Simulation summary

Task: estimate the HSE06 result for Cu2Fe3V(PO4)6 (P1).
Answer: calculated band gap 2.40 eV

Q: What does HSE06 give for USiPO (Pmc21)?
A: The calculated band gap is 0.37 eV.

Q: What does r2SCAN give for NiV2Te4 (C2/m)?
A: The calculated band gap is 0.00 eV.

Q: What does r2SCANh give for TaCu3Po4 (P-43m, no. 215)?
A: The calculated band gap is 1.53 eV.

Task: estimate the HSE06+D3 result for C8H12O4 (P-1, no. 2).
Answer: calculated band gap 5.03 eV

Q: What does HSE06 give for C16H14FeN6S4 (P-1, no. 2)?
A: The calculated band gap is 2.29 eV.

Q: What does r2SCAN give for the yttrium hafnium nitride Y2Hf7N10 (C2/m, no. 12)?
A: The calculated band gap is 0.00 eV.

Task: estimate the HSE06 result for GaSe (C2/m).
Answer: calculated band gap 1.47 eV
As measured, GaSe (phase not stated) has a band gap of 2.13 eV (0 K).

Q: What does r2SCAN give for the cerium palladium germanide Ce2Pd3Ge5 (Ibam, no. 72)?
A: The calculated band gap is 0.00 eV.

Task: estimate the HSE06 result for V3MoSi2Ge2 (Pmm2) (on the lattice of Ti3MoSi2Ge2).
Answer: calculated band gap 0.00 eV

Q: What does GW (G₀W₀@HSE06) give for Ba3SrMg2P4 (Cm)?
A: The calculated band gap is 1.85 eV.

Q: What does r2SCAN give for K2GeBr6 (I4/m) (on the lattice of K2GeCl6)?
A: The calculated band gap is 0.93 eV.

Q: What does HSE06 give for Tl2PtBr5Cl (I4mm, no. 107)?
A: The calculated band gap is 2.11 eV.

Q: What does HLE17 give for ordered Mg0.75Cd0.25S (P-43m, no. 215) (uniaxial [001] strain of -1.5%)?
A: The calculated band gap is 3.73 eV.

Task: estimate the PBEsol result for Ti4AuC2As (P-6m2, no. 187) (uniaxial [11-20] strain of +4.5%).
Answer: calculated band gap 0.00 eV

Task: estimate the HSEsol result for the (100) facet of calcium titanium fluoride CaTiF6 (C2/m, no. 12) (t_film = 12.3 Å).
Answer: calculated band gap 6.76 eV

Task: estimate the rVV10 result for a free-standing 2D crystal of cadmium bromide CdBr2 (P6_3mc, no. 186) (1L).
Answer: calculated band gap 3.00 eV
As measured, bulk CdBr2 (R-3m) has an optical gap of 4.96 eV (lowest exciton absorption band).

Q: What does HSE06 give for Ga2SiS (I-42d, no. 122)?
A: The calculated band gap is 2.12 eV.

Q: What does PBEsol give for intermetallic MgCdY6Sn4 (P4/mmm, no. 123)?
A: The calculated band gap is 0.00 eV.

Task: estimate the HSE06 result for the cesium hafnium nitride CsHf6N8 (P-3m1, no. 164).
Answer: calculated band gap 0.00 eV

Task: estimate the r2SCAN result for the cobalt nickel indium carbide CoNi2InC (P4/mmm, no. 123).
Answer: calculated band gap 0.00 eV

Q: What does HSE06 give for the potassium sodium aluminum hydride KNa2AlH6 (R3, no. 146)?
A: The calculated band gap is 3.85 eV.

Q: What does HSE06+D3 give for tetradymite (Bi2Te2S) (R-3m)?
A: The calculated band gap is 0.71 eV.
In the lab, it shows a band gap of 0.22 eV (polycrystal, from the Seebeck coefficient against temperature).

Q: What does HSE06 give for the (001) facet of potassium osmium bromide K2OsBr6 (C2/m, no. 12) (t_film = 11.9 Å)?
A: The calculated band gap is 1.38 eV.

Q: What does HSE06 give for LuHfTaO6 (P42nm)?
A: The calculated band gap is 5.18 eV.

Q: What does HSEsol give for a (010)-oriented film of Ga3PAs2 (~10 Å slab cut parallel to {10-10} of the hexagonal parent structure, with Sb occupying the outermost As sites)?
A: The calculated band gap is 0.60 eV.

Q: What does HSE06 give for the rubidium iridium niobium oxide Rb2IrNb3O12 (R-3m, no. 166)?
A: The calculated band gap is 0.00 eV.

Task: estimate the PBEsol result for the intermetallic TaPt2 (001) surface (I4/mmm, no. 139) (t_film = 4.2 Å).
Answer: calculated band gap 0.00 eV

Q: What does HSE06 give for C13H12ClNO (P-1)?
A: The calculated band gap is 4.39 eV.

Q: What does HSE06 give for Sr3GeBr2 (C2/m, no. 12)?
A: The calculated band gap is 0.64 eV.

Q: What does HSE06 give for Bi3AlSb2O11 (Pc, no. 7)?
A: The calculated band gap is 4.29 eV.

Q: What does DSH+SOC give for GeSSe (Ima2, no. 46)?
A: The calculated band gap is 3.14 eV.